Computed values

Task: estimate the DFT (PBE) result for hexagonal Ti2OS (P6_3/mmc, hexagonal).
Answer: volumetric mass density 4.80 g/cm3, energy relative to competing phases 224 meV per atom, E_coh per atom 5.97 eV/atom and N(EF) 0.74 per eV per atom

Q: What does optB86b-vdW give for alpha-arsenic(III) telluride (C2/m, monoclinic)?
A: The net magnetization is 0.00 μ_B/atom.

Q: What does DD-RSH-CAM with spin-orbit coupling give for tetragonal HgAl2S4 (I-4, tetragonal)?
A: The calculated bandgap energy is 3.76 eV.

Q: What does DFT (PBEsol) give for hexagonal BiNbS2 (P6_3/mmc, hexagonal) (wavelength: 633, thickness: 10)?
A: The plasma energy (minimum over polarisation directions) is 1.83 eV, the intermediate-to-maximum principal plasma frequency ratio is 1, the reflectance (633 nm) is 46 %, the LSPR quality factor −ε′/ε″ (λ = 633 nm) is 0.00, the CIE L* is 72 and the redness (a*) is 5.

Q: What does anisotropic Eliashberg theory in PBEsol give for orthorhombic CaHgIn2 (Cmcm, orthorhombic)?
A: The superconducting transition temperature from anisotropic Eliashberg theory is 1.2 K.

Task: estimate the DFT (r2SCAN) result for tetragonal LiAu2 (I4/mmm, tetragonal).
Answer: volumetric mass density 13.86 g/cm3, energy relative to competing phases 46 meV per atom, E_coh per atom 3.19 eV/atom and N(EF) 0.22 per eV per atom

Q: What does DFT (PBE) give for the MoC gate on 2.2 nm of HfO2 over 1 nm of SiO2 with a capping plane containing 2 Y and a contact plane containing 2 Hf and 2 Ta?
A: The work of separation per unit area is 5.35 J/m².

Q: What does DFT (PBEsol) give for cubic antiperovskite Na3OCl (+0.5% biaxial strain in the (001) plane)?
A: The strain-induced change in total energy is 0.195 meV per atom and the average in-plane stress (σxx + σyy)/2 (tensile > 0) is 0.418 GPa.

Task: estimate the LAK result for tetragonal potassium bromoplatinite (P4/mmm, tetragonal) (+1% biaxial strain in the (001) plane).
Answer: volume per atom 34.0 Å3/atom

Q: What does DFT (PBEsol) give for tetragonal MoRuNiAl (P4mm, tetragonal)?
A: The lowest Γ-point phonon frequency excluding acoustic modes (imaginary reported as negative) is 158.4 cm-1.

Task: estimate the G0W0 with spin-orbit coupling result for rhombohedral CsRbAu2 (R-3m, rhombohedral).
Answer: calculated bandgap energy 3.82 eV

Q: What does GW (G0W0 from LDA) give for 1T-stannic sulfide (-1.5% biaxial strain in the (0001) plane)?
A: The calculated bandgap energy is 2.18 eV.
Experimentally, unstrained SnS2 (2H polytype, hexagonal layered, P-3m1) has a band gap of 2.25 eV (single crystal, 300 K, FTIR optical absorption).

Task: estimate the DFT (r2SCAN) result for CsMgVO4 (F-43m).
Answer: volumetric mass density 3.10 g/cm3, energy relative to competing phases 19 meV per atom and E_coh per atom 5.31 eV/atom

Task: estimate the r2SCAN with independent particles and HSE06's gap, where absorption reaches 1 per μm result for langasite-type barium niobium gallium silicate (remark: by direct transitions alone, 0.10 eV above the indirect gap).
Answer: photon energy at which the absorption coefficient reaches 1 μm⁻¹ 5.31 eV

Q: What does DFT (r2SCAN) give for Co3Rh (Pm-3m)?
A: The volumetric mass density is 9.76 g/cm3, the energy relative to competing phases is 10 meV per atom, the E_coh per atom is 4.90 eV/atom and the N(EF) is 0.81 per eV per atom.

Q: What does DFT (PBE) give for monoclinic HfZrTi2O8 (Pm, monoclinic)?
A: The calculated largest gap near EF is 2.772 eV and the calculated energy separation between the highest filled and lowest empty states is 2.772 eV.

Task: estimate the DFT (PBE) result for orthorhombic cobalt dichloride (Pbcn, orthorhombic).
Answer: net magnetization 0.00 μ_B/atom

Task: estimate the DFT (r2SCAN) result for Er3GaS6 (Cmc21).
Answer: volume per atom 22.2 Å3/atom
Experimentally, Er3GaS6 (Cmc21) has a volume of 21.75 Å³/atom (diffraction).

Q: What does DFT (r2SCAN) give for tetragonal BaLaFe8 (I4/mmm, tetragonal)?
A: The net magnetization is 2.06 μ_B/atom.

Task: estimate the DFT (r2SCAN) result for gold (at 8 GPa).
Answer: volume per atom 16.8 Å3/atom
When Au (Fm-3m) at ambient pressure is measured, the volume is 16.96 Å³/atom (diffraction).

Task: estimate the DFT (r2SCAN) result for cubic beryllium telluride (F-43m, cubic).
Answer: electron effective mass in the lightest direction 0.38 m0, maximum directional electron effective mass 0.38 m0, electron density-of-states effective mass 1.07 m0, energy of the next band above the CBM at the same k-point, relative to the CBM 0.64 eV, minimum energy separation to the next conduction band for states near the CBM 0.63 eV and effective hole mass mh* along the direction of smallest mass 0.41 m0

Q: What does DFT (PBE) give for rhombohedral YGaAl2O6 (R32, rhombohedral)?
A: The calculated bandgap energy is 2.58 eV.

Task: estimate the PET-OMAD-S+D3(BJ) (machine-learned potential) result for a neutral Sb vacancy (V_{Sb}) (next to 2 Ga and 2 In) in orthorhombic GaIn3Sb4 (Amm2, orthorhombic) (32-atom cell, from the pure elements).
Answer: ΔEf 2.48 eV

Q: What does r2SCAN with spin-orbit coupling give for demicheleite-(Cl) (bismuth thiochloride)?
A: The r2SCAN spin splitting at the valence band maximum is 0.000 meV, the valence-band-edge Rashba constant calculated with r²SCAN is 0.00 eV Å, the CBM spin splitting (r2SCAN) is 0.000 meV, the r²SCAN conduction-band-edge Rashba constant is 0.00 eV Å and the valley splitting Δv of the valence band edge at the r²SCAN level is 0.000 meV.